Simulation summary

DFT-r2SCAN predicts that TiNiGa [P63/mmc] has an electrons per atom (filled shells, Ga 4p) of 2.7 and a band centre from the Fermi level (filled shells, Ga 4p) of -3.10 eV.

DFT-r2SCAN gives Ca2Ga6Al [P-3m1, no. 164] a nearest neighbours (Ga–Ga) of 2.63 Å, a nearest neighbours (Ga–Al) of 2.68 Å and a nearest neighbours (Ca–Ga) of 3.16 Å.

LAK gives V5Ge3 [I4/mcm] a volume of 14.7 Å³/atom. Experiment gives V5Ge3 (P63/mcm) a volume of 14.23 Å³/atom (diffraction).

r2SCAN+rVV10 shifted to the HSE06 gap predicts that PbSn2I6 [R-3m, no. 166] has a refractive index at 589 nm (across c) of 2.86 and a refractive index at 589 nm (along c) of 2.78.

r2SCAN with HSE06 band edges gives interstitial N in ScAl3N4 [Cm] a transition level below conduction band (+3/+2) of 4.70 eV, a transition level above valence band (0/-1) of 2.65 eV, a transition level below conduction band (0/-1) of 2.38 eV, a transition level above valence band (-1/-3) of 4.38 eV and a transition level below conduction band (-1/-3) of 0.64 eV.

DFT-r2SCAN predicts that Y6Mg23Ru [Fm-3m, no. 225] has a permittivity at 633 nm (ε1) of -14 and a permittivity at 633 nm (ε2) of 19.

DFT-r2SCAN gives strontium stannate [R-3c, no. 167] an energy above hull of 0.0 meV/atom, a cohesive energy of 5.19 eV/atom, a density of 6.37 g/cm³ and a formation energy with spin-orbit coupling of -2.472 eV/atom. As measured, SrSnO3 (perovskite, Pnma) has a density of 6.434 g/cm³ (from unit-cell volume).

r2SCAN+U predicts that BaZnTiF7 [P2_1/c, no. 14] has a volume of 13.4 Å³/atom.

r2SCAN+rVV10 predicts that CsScSnCl6 [P312, no. 149] has a volume of 34.9 Å³/atom.

DFT-r2SCAN gives NiPd4SnSi [P4/mmm] an energy of formation of -0.50 eV/atom.

r2SCAN+U+rVV10 predicts that MnTa2F12 [P-1, no. 2] has a volume of 13.6 Å³/atom.

r2SCAN+U+rVV10 gives Fr2NiO2 [I4/mmm, no. 139] a Neel temperature of 6.1 K, a mean field temperature of 14 K, a Curie Weiss temperature of -21 K, a magnon bandwidth of 4.6 meV and a fastest magnon speed of 3.1 km/s.

DFT-r2SCAN predicts that Hf3N2 [R3m] has a mean Bader basin volume (Hf) of 15.0 Å³ and a mean Bader basin volume (N) of 11.8 Å³.

DFT-PBEsol gives CuCdF5 [C2/m, no. 12] a calculated band gap of 0.00 eV.

r2SCAN+rVV10 gives the (100) surface of Cs2MgCl4 [Pnma] (ending in Cs over 2 Cl, Cl, Mg and Cs, from the bulk band edges) a surface electron affinity of 1.48 eV.

DFT-r2SCAN predicts that Mg2IrPd [P4/mmm, no. 123] has an interband ε2 (0.5 eV) of 20, an interband ε2 (0.75 eV) of 21, an interband ε2 (1 eV) of 23, an interband ε2 (1.25 eV) of 30, an interband ε2 (1.5 eV) of 27 and an interband ε2 (2 eV) of 22.